DFT results

PBEsol run on B2 cobalt monosilicide, -4.5% isotropic strain within the (001) plane finished: density of states within about 0.2 eV of the Fermi level = 0.573 states/eV per atom, mean Fermi velocity = 3.673 10⁵ m/s, spin polarisation near the Fermi level = 20.01 %, largest spin moment on one atom = 0.366 μB, energy relative to the unstrained cell = -2.698 meV/atom, mean in-plane stress, positive in tension = -1.708 GPa
MS0 run on tetragonal In4IrHf5 (P4/mmm) finished: density of states within about 0.2 eV of the Fermi level = 0.672 states/eV per atom
r²SCAN run on tetragonal CuKC2 (P4_2/mmc) finished: gap slope with pressure = -119 meV/GPa, theoretical gap slope with log volume = 1.90 eV, theoretical least direct gap slope with log volume = 1.90 eV, hydrostatic bulk modulus = 15.9 GPa
r²SCAN run on Cs2YCd3F12 (R-3m) finished: states at the Fermi level per eV per atom of its element (Y 4d) = 0.009, states at the Fermi level per eV per atom of its element (Cd 4d) = 0.39, states at the Fermi level per eV per atom of its element (F 2p) = 0.29
r²SCAN run on rhombohedral Cr3Cu2GeS8(10-11) surface (R-3m), top layer Cu, then 4 S finished: work function = 6.32 eV
r2SCAN+rVV10 run on tetragonal SnFeNiMgSe4 (P-4m2) finished: density = 5.49 g/cm³, energy above competing phases = 64 meV/atom, cohesive energy = 3.85 eV/atom, states at Fermi level = 0.40 per eV per atom
r²SCAN run on rhombohedral cadmium titanium oxide (CdTiO3) (R3c), (11-20) surface finished: surface ionization energy = 6.62 eV
r²SCAN run on monoclinic RuCu2BiO6 (C2/c), 99Ru Mössbauer spectrum finished: isomer shift against Ru metal (Ru) = 0.04 mm/s, quadrupole coupling (Ru) = 0.24 mm/s, field gradient Vzz (Ru) = 3.08 ×10²¹ V/m², field gradient's asymmetry (Ru) = 0.15
PBEsol run on BaSrCa2I8 (Immm) finished: mean electronic relative permittivity = 3.629, long-wavelength refractive index (mean over directions) = 1.905
r²SCAN run on cubic Pu2CeN4 (Fd-3m) finished: energy of formation = -1.43 eV/atom
HSE06 run on Sr2Cu2ZnO2S2 (I4/mmm) finished: highest vibration at Γ, without the longitudinal shift, in HSE06 = 545 cm⁻¹, strength of the strongest infrared line in HSE06 = 1343 km/mol per formula unit, strength per volume of all the infrared lines in HSE06 = 28.96 km/mol per Å³, share of the strongest infrared line in the strength of all, in HSE06 = 32 %, frequency of the strongest infrared line in HSE06 = 293 cm⁻¹
r2SCAN+U run on monoclinic V2FeNaO7 (C2) finished: mean electron mass = 6.20 m_e
HSE06 run on tetragonal SnGdN (P4/nmm) finished: density of states within about 0.2 eV of the Fermi level = 0.369 states/eV per atom, spin polarisation near the Fermi level = 40.11 %, largest spin moment on one atom = 6.931 μB
r2SCAN with HSE06 band edges run on rhombohedral silver(I) orthoborate (Ag3BO3) (R-3c), Ni_Ag finished: transition level above valence band (+1/0) = 1.34 eV, transition level below conduction band (+1/0) = 0.87 eV
HSE12s run on orthorhombic ordered CaSe0.25Te0.75 (Cmmm), +1.5% axial strain in the [010] direction finished: theoretical smallest direct gap = 2.374 eV
r2SCAN with HSE06 band edges run on monoclinic GeIrSe (P2_1), Br_Se, 2a (0.34, 0.26, 0.94) finished: zero phonon line (hole capture at charge 0) = 0.76 eV, relaxation energy (hole capture at charge 0) = 0.18 eV, mean phonon energy (hole capture at charge 0) = 24 meV, lower bound on the Huang Rhys factor (hole capture at charge 0) = 7.7, classical barrier to nonradiative capture (hole capture at charge 0) = 0.45 eV, emission peak if radiative (hole capture at charge 0) = 0.58 eV
PET-MAD (a learned potential that was trained on r2SCAN), at its own relaxed structure and not DFT's run on antifluorite dimagnesium silicide finished: energy of formation = -0.21 eV/atom; vs measured: formation enthalpy -67 kJ/mol
r²SCAN run on tetragonal Ru2NbZr3 (P4/mmm) finished: states at the Fermi level = 0.64 per eV per atom
r2SCAN + spin-orbit coupling run on monoclinic SnHg2Rb2Te4 (C2/m) finished: r2SCAN gap with the coupling = 0.37 eV
r²SCAN run on trigonal CmCu2P2 (P-3m1) finished: band centre from the Fermi level (filled shells, P 3p) = -3.23 eV
r2SCAN+rVV10 with HSE06 band edges run on rhombohedral CuSbS3 (R-3), W_Sb, at the allowed chemical potentials that minimize its formation energy finished: formation energy with Fermi level at valence band top (charge +1) = 0.75 eV, formation energy with Fermi level at valence band top (charge 0) = 1.38 eV, formation energy with Fermi level at valence band top (charge -1) = 2.24 eV
HSE06 run on Na2Tb2ZrSe6 (C2/m) (remark: 4f levels left out) finished: theoretical least direct gap = 2.55 eV
r²SCAN run on tetragonal AuPd2Ca (P4/mmm) finished: absorption of a small sphere in water (400 to 700 nm) = 16 μm²/μm³, absorption of a small sphere in water (700 to 1350 nm) = 7.2 μm²/μm³
r2SCAN+U run on monoclinic barium chromate(V) (Ba3Cr2O8) (C2) finished: elastic constant (C44) = 35.4 GPa, elastic constant (C55) = 37.2 GPa, elastic constant (C66) = 32.7 GPa, elastic constant (C15) = 4.5 GPa, elastic constant (C25) = -6.9 GPa, elastic constant (C35) = 0.5 GPa